## Hf3Ti3CoTe2 in P-62m
r2SCAN results
magnetic moment: 0.0 μ_B/atom

## NaTlNpBr₆ in P3̄1c, trigonal
r2SCAN+rVV10 results
magnetic moment: 0.3 μ_B/atom

## CoCu₇ in Fmmm, orthorhombic
PBEsol results
magnetic moment: 0.0 μ_B/atom

## PtAu2Fe4 in Cmmm
MS-B86bl results
magnetic moment: 1.7 μ_B/atom

## MnRhIrO₆ in P3̄1c, trigonal
r2SCAN+U results
magnetic moment: 0.1 μ_B/atom

## Ti₇MnAl₂₄ in P4mm, tetragonal
r2SCAN results
magnetic moment: 0.0 μ_B/atom

## LaFe in R3̄m, rhombohedral, (112̄0)-oriented surface, 5.9 Å slab
HSE06 results
remark: doubtful: the result may owe much to the strain of another method's geometry
magnetic moment: 0.7 μ_B/atom

## ZnNiFe₄O₈ in R3m, rhombohedral
r2SCAN+U results
magnetic moment: 1.3 μ_B/atom
expt.: Zn0.5Ni0.5Fe2O4 (alloy, spinel, Fd-3m): saturation moment per atom 0.714 μB (low temperature)

## Sr₂MnAuTe₂F₃ in R3̄m, rhombohedral
r2SCAN+rVV10 results
magnetic moment: 0.0 μ_B/atom

## TiC4 in R-3m
r2SCAN results
magnetic moment: 0.0 μ_B/atom

## Ca₄OsN₄ in P1̄, triclinic
r2SCAN results
magnetic moment: 0.0 μ_B/atom

## CsTlCo2Br8 in P-1
r2SCAN+U+rVV10 results
magnetic moment: 0.0 μ_B/atom

## Ba₂ZnTcO₆ in Fm3̄m, cubic
r2SCAN results
magnetic moment: 0.1 μ_B/atom

## MnCu₄ZnGaSn in P4/mmm, tetragonal
r2SCAN results
magnetic moment: 0.5 μ_B/atom

## BaBi₂Te₂O₁₂ in P3̄, trigonal
r2SCAN+rVV10 results
magnetic moment: 0.0 μ_B/atom

## Mg₄Mn₃Ga₃ in Cmmm, orthorhombic
r2SCAN results
magnetic moment: 0.0 μ_B/atom

## Sn2Ge in Pnna
r2SCAN results
magnetic moment: 0.0 μ_B/atom

## YCrSeO₆ in P3̄1c, trigonal
r2SCAN+U results
magnetic moment: 0.0 μ_B/atom

## spinel cadmium chromium sulfide
BLYP results
magnetic moment: 0.9 μ_B/atom
expt.: saturation moment per atom 0.8286 μB (single crystal, 4.5 K, SQUID magnetometry at 1 T)

## Co₂RuNi₂Al₅ in P4mm, tetragonal, under uniaxial strain of -1.5% in the [001] direction
N12 results
magnetic moment: 0.0 μ_B/atom

## ThRh₂Ge₂ in I4/mmm, tetragonal
HSE06 results
magnetic moment: 0.0 μ_B/atom

## Sr₃YScAs₄ in P4̄3n, cubic
r2SCAN results
magnetic moment: 0.0 μ_B/atom

## LaNi₂Al₅ in Immm, orthorhombic
r2SCAN results
magnetic moment: 0.0 μ_B/atom

## Gd₄GaSbS₉ in Aea2, orthorhombic
r2SCAN results
magnetic moment: 0.0 μ_B/atom